Computed values

TlSmP2Se6 [P21] by r²SCAN+rVV10 (remark: 4f levels left out) → energy above the ground-state hull 0.0 meV per atom, density 5.64 g/cc, heat of formation with spin-orbit effects included -0.765 eV atom⁻¹
Mg7Zn2In2 [C2/m] by DFT (r2SCAN) → plasma frequency 5.69 eV, Fermi-surface rms average of vF 8.53 ×10⁵ m/s, figure of merit ρ0λ 14.0 ×10⁻¹⁶ Ω m², lowest plasma frequency ωp 5.29 eV, largest principal plasma frequency 6.15 eV, best-axis ρλ 12.5 ×10⁻¹⁶ Ω m²
Cu2SbBr6 [C2/m] by r²SCAN+U+rVV10 → magnitude of CQ(Sb) 97.1 MHz, highest Sb NQR frequency 28.7 MHz
Sr3Ga2NbO9 [P-3m1] by DFT (r2SCAN) → shear modulus of elasticity 88.9 GPa, tensile modulus 227 GPa, Poisson's ratio 0.28, density 5.81 g/cc, bulk modulus (K) 171 GPa, universal anisotropy factor AU 0.00
Sr2CaBN3 [P4/mmm], single Ca ↔ Sr site swap, charge: 0 by DFT (r2SCAN) → defect formation energy E_form of a closely spaced antisite pair -0.15 eV
beta-Be(OH)2, for T = 300 K by DFT (r2SCAN) → κL 12 W m⁻¹ K⁻¹, κ_lat without phonon-isotope scattering 12 W m⁻¹ K⁻¹, κL at 100 nm grain size 8.4 W m⁻¹ K⁻¹, lattice thermal diffusivity 4.6 mm²/s, CV per unit volume 2.57 MJ/(m³ K)
Nb6MnRu [I4/mmm] by DFT (r2SCAN) → ρλ along the worst axis 24.6 ×10⁻¹⁶ Ω m²
Cs3SbAt [C2/m] by r²SCAN+rVV10 → average Bader charge of Cs 0.70 e, average Bader charge of Sb -1.30 e, average Bader charge of At -0.81 e
Sr3Ga2P4 [C2/c], antisite Sr on the Ga sublattice (SrGa), in the growth environment that most promotes this defect by r²SCAN with HSE06 band edges → energy of formation for net charge +1 with the electron chemical potential at the VBM 1.81 eV, energy of formation for net charge -1 with the electron chemical potential at the VBM 2.76 eV
MgFe3Cr8O16 [P-4m2], for T = 600 K by r²SCAN+U → third-order anharmonic force in classically sampled thermal configurations as a percent of the harmonic force 21, percentage contribution of four-phonon processes to the scattering of heat-carrying phonons 12, tunnelling contribution as a percentage of thermal conductivity 9
TlAgInCl6 [C2] by r²SCAN+rVV10 → normalized first moment of the occupied In 5s projected density of states about the VBM -6.83 eV, indium 5p occupation number per atom 1.4, chlorine 3p occupation number per atom 5.4, normalized first moment of the occupied Cl 3p projected density of states about the VBM -2.29 eV
F-43m BN(110) on F-43m InP(110) by r²SCAN+rVV10 → ideal work of separation 0.245 J/m^2, shortest interfacial contact distance 3.07 Å, interfacial dipole -0.124 eV
CuMn5(PO4)4 [P21] by hybrid DFT (HSE06) → largest absolute integrated magnetization in any Mn atomic sphere 4.25 μ_B, largest absolute integrated magnetization in any Cu atomic sphere 0.77 μ_B
a-Si0.73Al0.27OxNy (N/(N+O) = 0.43) by r²SCAN+rVV10 (remark: a learned potential made the glass) → harmonic heat capacity at 100 K 0.205 kJ/(kg K), harmonic heat capacity at 150 K 0.363 kJ/(kg K), harmonic heat capacity at 200 K 0.503 kJ/(kg K), harmonic heat capacity at 250 K 0.624 kJ/(kg K), harmonic heat capacity at 300 K 0.725 kJ/(kg K), harmonic heat capacity at 400 K 0.875 kJ/(kg K)
SrAgSb [P-62m] by r²SCAN+rVV10 → formation enthalpy -0.81 eV atom⁻¹
SiSTe [R-3m] by r²SCAN+D3(BJ) → lowest optical phonon frequency at Γ (imaginary shown as negative) 23.97 cm^-1
CoPd12In3 [P4/mmm] by DFT (r2SCAN) → indium 5p occupation number per atom 1.9, In 5p-band center vs. EF (occupied states) -3.64 eV
Na2CaNpSe4 [P2/m] by r²SCAN+rVV10 → net magnetization 0.00 Bohr magnetons per atom
MgGeAs2 [I-42d] by r²SCAN+rVV10 → dh 0.0 pC/N, max. piezoelectric shear coefficient d_shear 2.7 pC/N, k²_max (thickness-shear mode) 0.2 %
YPd3Ge2 [P63/mmc] by DFT (r2SCAN) → bandwidth of hyperbolic dispersion 0.00 eV, average interband ε₂ between 800 and 2500 nm 37
TiNbAu8 [P4/m] by hybrid DFT (HSE06) → net magnetization 0.14 Bohr magnetons per atom
YPd [Cmcm], +1.2% uniaxial strain along [010] by MACE-MPA-0 (machine-learned potential) (remark: without LO-TO splitting) → ω_max(Γ) 139 cm^-1
K2SiO3 [Cmce] by DFT (r2SCAN) → splitting of the top two valence bands 0.00 eV
C2H6N10O2 [P-1], at 2 GPa by r²SCAN+D3(BJ) → volume 8.0 A^3/atom; vs lab value: C2H6N10O2 (P-1) at ambient pressure: volume = 8.77 Å³/atom (298 K, diffraction)